Within r²SCAN, Hf6Co4Cu5Au in Amm2 (at 16 GPa) is found to have a density of electronic states g(E) within roughly 0.4 eV on either side of the Fermi level of 0.660 states/eV per atom.
ScRu2 in P63/mmc was studied in r²SCAN, where its electric field gradient V$_{zz}$ at Sc equals 0.13 ×10²¹ V/m², its scandium electric field gradient (EFG) asymmetry parameter equals 0.00, its magnitude of the Sc quadrupole coupling constant equals 0.673 MHz and its highest-frequency Sc NQR line equals 0.144 MHz.
LiYMgMoO$_{6}$ in P2$_{1}$ was studied in r2SCAN, of the electrons alone, at long wavelengths, where its RI equals 2.070 and its linear birefringence equals 0.078.
Within HSE06+SOC, holes in Ag2Ga2Te3Se in C2 is found to have a max. power factor/τ (Seebeck magnitude ≥ 100 μV/K, T = 300 K) of 4.4 ×10¹⁰ W/(m K² s) and a max. power factor/τ (Seebeck magnitude ≥ 100 μV/K, T = 600 K) of 18 ×10¹⁰ W/(m K² s).
Within r²SCAN, BaMg$_{4}$Ge$_{3}$ in P4/mmm is found to have a g(E$_{F}$) of 0.072 per eV per atom.
Ba$_{3}$HfSnPbO$_{9}$ in P3m1 (on the lattice of Ba3HfTiSnO9) was studied in GGA-PBEsol, where its lowest zone-center optical phonon frequency (negative if imaginary) equals -28.39 cm^-1, its average high-frequency dielectric constant equals 4.897, its long-wavelength index of refraction (isotropic average) equals 2.213 and its Δn (n$_{e}$ − n$_{o}$) equals -0.005.
Within vdW-DF2, the Si$_{\mathrm{In}}$ defect (next to 4 As) in In$_{3}$Ga$_{5}$As$_{7}$Sb in P1 (1 in 6) is found to have a calculated energy separation between the highest filled and lowest empty states of 0.000 eV.
a-Fe$_{83}$P$_{12}$Co$_{5}$ was studied in r²SCAN (remark: a learned potential made the glass), where its vibrational specific heat (harmonic, T = 500 K) equals 0.455 J/g·K and its vibrational specific heat (harmonic, T = 600 K) equals 0.460 J/g·K.
K2CrH2F8 in P21/c was studied in r2SCAN+U and HSE06, where its frequency of the strongest IR mode equals 3039 cm^-1, its absolute infrared intensity of the most intense band equals 2516 km/mol, its sum of infrared (IR) band intensities equals 7864 km/mol and its largest ω$_{LO}$ among the polar modes equals 3096 cm^-1.
PuGa$_{2}$ in P6/mmm was studied in GGA-PBEsol, where its magnetic moment per atom equals 1.84 μB per atom.
Within PET-OMat-S (machine-learned potential), Co$_{5}$Ni$_{4}$ in I4/mmm is found to have an elastic stiffness constant C$_{44}$ of 138.7 GPa, an isotropic Poisson ratio (VRH) of 0.273, a longitudinal wave velocity of the polycrystalline aggregate of 5.855 km s⁻¹, a shear sound speed (polycrystalline) of 3.272 km s⁻¹ and a Debye temperature from elastic constants of 490.9 K.
terbium dialuminide in Fd$\bar{3}$m was studied in r²SCAN, where its average atomic basin volume of terbium from Bader analysis equals 18.8 Å³ and its average atomic basin volume of aluminum from Bader analysis equals 20.9 Å³.
Within r²SCAN, BaSr$_{2}$Ag$_{3}$ in P4/mmm is found to have a CIE L* of 70, a CIELAB red-green coordinate a* of 1, a color parameter b* of -13 and a CIELAB chroma C* of 13.
melt-quenched amorphous As$_{31}$Se$_{31}$S$_{27}$Si$_{11}$ was studied in r2SCAN+rVV10 (remark: a learned potential made the glass), where its mass density equals 3.519 g/cc, its modulus of elasticity in tension equals 15.024 GPa, its ⟨CN⟩ equals 2.533, its average bond length equals 2.322 Å and its energy of formation equals -0.214 eV per atom.
C$_{\mathrm{P}}$-Zn$_{\mathrm{In}}$ in indium(III) phosphide was studied in HSE (remark: C_P–Zn_In(+3) has rearranged away from the named sites; C_P–Zn_In(+2) can rearrange into a lower defect; the host may rearrange around C_P–Zn_In(+2); at or just beyond a band edge in HSE06), where its ε(+2/+3) − E$_{v}$ equals -0.06 eV and its E$_{c}$ − ε(+2/+3) equals 1.42 eV.
Na$_{3}$Mn$_{4}$F$_{12}$ in Im$\bar{3}$ was studied in r2SCAN+U, where its optical absorption per unit volume of a small spherical particle in water between 400 and 700 nm equals 0.44 μm²/μm³ and its optical absorption per unit volume of a small spherical particle in water between 700 and 1350 nm equals 5.0 μm²/μm³.
Sr$_{2}$CrPt$_{3}$As$_{4}$ in P$\bar{4}$m2 was studied in r²SCAN, where its mean Bader charge on strontium atoms equals 1.43 e, its mean Bader charge on chromium atoms equals 0.81 e, its mean Bader charge on platinum atoms equals -0.82 e and its mean Bader charge on arsenic atoms equals -0.31 e.
Within r²SCAN, Mg14SnSb in P-6m2 is found to have a g(E$_{F}$) of 0.38 per eV per atom.
the Sc$_{3}$RhCu$_{2}$(10$\bar{1}$0) surface in P$\bar{3}$m1 (11.8 Å film) was studied in HSE, where its calculated bandgap equals 0.00 eV.
Within r2SCAN+rVV10, zirconium monochloride in R$\bar{3}$m is found to have a spectral position of the reflectivity minimum of 440 nm and a reflectance R(λ$_{dip}$) of 37 %.
Within r²SCAN, Fe$_{13}$Ga$_{9}$ in C2/m is found to have an average atomic basin volume of iron from Bader analysis of 12.1 Å³ and an average atomic basin volume of gallium from Bader analysis of 14.4 Å³.
Experimentally, Ba2YCu3O7 (Pmmm) has a formation enthalpy of -2660 kJ/mol (solution calorimetry). Ba2YCu3O7 in Pmmm was studied in r2SCAN+D4, where its formation energy per atom equals -2.09 eV per atom.
MnIn$_{2}$Se$_{3}$S in P1 was studied in r2SCAN+rVV10, where its c$_{v}$ at 298 K equals 0.298 J/g·K.
KPrO$_{2}$ in R$\bar{3}$m was studied in r²SCAN (remark: 4f levels left out), where its formation energy relative to the convex hull equals 0.0 meV atom⁻¹ and its ρ equals 4.84 g/cc.
Within HSE, NiMn$_{2}$O$_{6}$ in P$\bar{3}$1m is found to have a calculated bandgap of 2.68 eV.
Co$_{5}$Ir in R$\bar{3}$m was studied in r²SCAN, where its max. atomic moment equals 2.03 μ_B, its magnetic polarization J equals 0.00 T, its magnitude of the spin polarisation P at the Fermi energy equals 0.00 % and its energetic preference for ferromagnetism over the lowest-lying alternative ordering equals -5 meV per magnetic atom.
Within rVV10, C6H6In2F2Se4 in P-1 (at 1 GPa) is found to have a volume of 15.6 Å^3/atom.
The Ni$_{\mathrm{V}}$ defect in SrVO$_{2}$(SeO$_{3}$)F in Pbca (in the growth that favours it most) was studied in r2SCAN with HSE06 band edges (remark: further charges may be stable), where its defect formation energy ΔH$_{D}$,q (q = +3, E$_{F}$ = E$_{V}$) equals 0.82 eV, its defect formation energy ΔH$_{D}$,q (q = +2, E$_{F}$ = E$_{V}$) equals 1.18 eV, its defect formation energy ΔH$_{D}$,q (q = +1, E$_{F}$ = E$_{V}$) equals 1.50 eV, its defect formation energy ΔH$_{D}$,q (q = 0, E$_{F}$ = E$_{V}$) equals 3.16 eV, its defect formation energy ΔH$_{D}$,q (q = -1, E$_{F}$ = E$_{V}$) equals 6.03 eV and its defect formation energy ΔH$_{D}$,q (q = -2, E$_{F}$ = E$_{V}$) equals 9.24 eV.
Within r2SCAN+rVV10, the 119Sn Mössbauer parameters of CsNaSn$_{2}$I$_{6}$ in R3 is found to have an average isomer shift relative to CaSnO$_{3}$ or SnO$_{2}$ of 3.89 mm/s.
VNi$_{2}$Ga in P4/mmm was studied in r²SCAN, where its elastic stiffness constant C$_{13}$ equals 179.4 GPa, its elastic stiffness constant C$_{33}$ equals 239.7 GPa, its elastic stiffness constant C$_{44}$ equals 127.2 GPa, its isotropic Poisson ratio (VRH) equals 0.335, its longitudinal wave velocity of the polycrystalline aggregate equals 5.939 km s⁻¹ and its shear sound speed (polycrystalline) equals 2.956 km s⁻¹.
Sr$_{2}$CaTe$_{3}$ in Immm was studied in r2SCAN+rVV10 shifted to the HSE06 gap, where its refractive index n (λ → ∞) equals 2.36, its electronic part of the relative permittivity (ε$_{el}$) equals 5.57, its n(589 nm) equals 2.53, its zero-frequency electronic birefringence Δn(0) equals 0.002, its birefringence at a wavelength of 589 nm equals 0.003 and its lowest photon energy with direct absorption coefficient α$_{dir}$ ≥ 1 μm⁻¹ equals 3.25 eV.
Ti$_{2}$Pt$_{9}$Ga in P4/mmm was studied in r²SCAN, where its electric field gradient V$_{zz}$ at Ti equals 0.14 ×10²¹ V/m², its titanium electric field gradient (EFG) asymmetry parameter equals 0.00, its magnitude of the Ti quadrupole coupling constant equals 0.849 MHz, its highest-frequency Ti NQR line equals 0.182 MHz, its electric field gradient V$_{zz}$ at Ga equals 0.69 ×10²¹ V/m² and its gallium electric field gradient (EFG) asymmetry parameter equals 0.00.